Calculated properties

CsHgScF6 in P312 by HSE06 → calculated E_gap 5.43 eV
Rb3CrTe4 in I-43m by HSE06 → calculated E_gap 0.00 eV
La3Cu2Au in P-3m1 by r²SCAN → calculated E_gap 0.00 eV
TiAgZnGa in Pmmm by PBEsol+DMFT → calculated E_gap 0.00 eV
Ba3SeS2 in Immm by HSE06 → calculated E_gap 2.96 eV
TiGeO4 in P2/c by HSE06 → calculated E_gap 4.25 eV
Ag2CdSiS4 in Pmn21, -2.4% (010) biaxial strain by HSE06 → calculated E_gap 2.23 eV; vs experiment: unstrained Ag2CdSiS4 (Pmn21): band gap 2.56 eV (powder, diffuse reflectance)
C16H6Cl2N4 in P21/c by DSH → calculated E_gap 3.34 eV
Li2C2O4·10H2O in P-1 by HSE06 → calculated E_gap 5.46 eV
Ga4PAsSb2 in P-4m2, cell parameters taken from In4PAsSb2 by HSE06 → calculated E_gap 0.00 eV
Cd2HfZrN4 in P2/m by rev-vdW-DF2 → calculated E_gap 1.66 eV
tantalum(V) fluoride in P4/n by HSE06+D3 → calculated E_gap 7.51 eV
Cs3ZnF6 in P-1 by AM05 → calculated E_gap 0.00 eV
GaAl15Si8Se8 in C2 by r2SCANh → calculated E_gap 1.92 eV
Ti2VIr in P4/mmm by r²SCAN → calculated E_gap 0.00 eV
wurtzite-derived Zn2PN3 by TASK → calculated E_gap 3.83 eV; vs experiment: band gap 4.2 eV (powder, N K-edge X-ray emission and absorption spectroscopy)